When monoclinic praseodymium calcium oxyborate (space group Cm) is calculated with r²SCAN, the mean atomic volume is 13 Å³ per atom. Experiment gives it a volume of 13.05 Å³/atom (296 K, diffraction).

When orthorhombic K2IrNH3Cl5 (space group Pnma) is calculated with r²SCAN, the mean atomic volume is 20 Å³ per atom.

When orthorhombic Hg4MgSTe4 (space group Imm2) is calculated with r²SCAN, the mean atomic volume is 33 Å³ per atom.

When trigonal W3TeS5 (space group P321) is calculated with r2SCAN+rVV10, the mean atomic volume is 20 Å³ per atom.

We ran r2SCAN+rVV10 on tetragonal FeNb5 (space group P4/mmm) ((001) plane strained biaxially by +0.8%) and found that its mean atomic volume is 17 Å³ per atom.

When cubic GaCuPt2 (space group Fm-3m) is calculated with BEEF-vdW, the mean atomic volume is 15 Å³ per atom.

We ran r²SCAN on trigonal SnSi5 (space group P3m1) ((0001) plane strained biaxially by +3%) and found that its mean atomic volume is 23 Å³ per atom.

We ran r2SCAN+rVV10 on triclinic C20H16Br2 (space group P-1) ((001) plane strained biaxially by -0.75%) and found that its mean atomic volume is 10 Å³ per atom. Measurements on unstrained C20H16Br2 (P-1) find a volume of 10.60 Å³/atom (133 K, diffraction).

When monoclinic PaNa3O4 (space group P2/c) is calculated with r2SCAN+rVV10, the mean atomic volume is 14 Å³ per atom.

We ran GGA-PBEsol on ZrMoSi (space group I4/mmm) and found that its mean atomic volume is 17 Å³ per atom.

When Ti3W4 (space group R-3m) is calculated with GGA-PBEsol, the mean atomic volume is 16 Å³ per atom.

When CuAu-ordered copper indium diselenide is calculated with r²SCAN, the mean atomic volume is 25 Å³ per atom. Experiment gives CuInSe2 (I-42d) a volume of 24.24 Å³/atom (diffraction).

We ran r2SCAN+rVV10 on monoclinic Hg2PdK2Cl8 (space group C2/m) and found that its mean atomic volume is 26 Å³ per atom.

We ran r2SCAN+rVV10 on BiSiSe3 (space group R-3) and found that its mean atomic volume is 27 Å³ per atom.

When Gd4N2S3 (space group C2/m) is calculated with r²SCAN, the mean atomic volume is 22 Å³ per atom.

We ran r²SCAN on orthorhombic In3Au6Ca2 (space group Cmmm) and found that its mean atomic volume is 23 Å³ per atom.

When a disordered solid solution of La3Ir0.25Ta0.75O7 (space group Cmcm) is calculated with r²SCAN, the mean atomic volume is 15 Å³ per atom.

When tetragonal Ba4H4ICl3 (space group P4mm) is calculated with r2SCAN+rVV10, the mean atomic volume is 25 Å³ per atom.

We ran optPBE-vdW on trigonal V3Ta2MoC3 (space group P3m1) and found that its mean atomic volume is 12 Å³ per atom.

When tetragonal AmCuOSe (space group P4/nmm) is calculated with r²SCAN, the mean atomic volume is 17 Å³ per atom.

We ran r²SCAN on Mg3ZnGa (space group C2/m) and found that its mean atomic volume is 20 Å³ per atom.

We ran r²SCAN on monoclinic Sc6GeAs2S3 (space group C2/m) and found that its mean atomic volume is 19 Å³ per atom.

When monoclinic Ga2Ge2O7 (space group C2/m) is calculated with SevenNet-l3i5 (machine-learned potential), the mean atomic volume is 12 Å³ per atom.

When orthorhombic AlNb4C2 (space group Cmcm) is calculated with r²SCAN, the mean atomic volume is 14 Å³ per atom.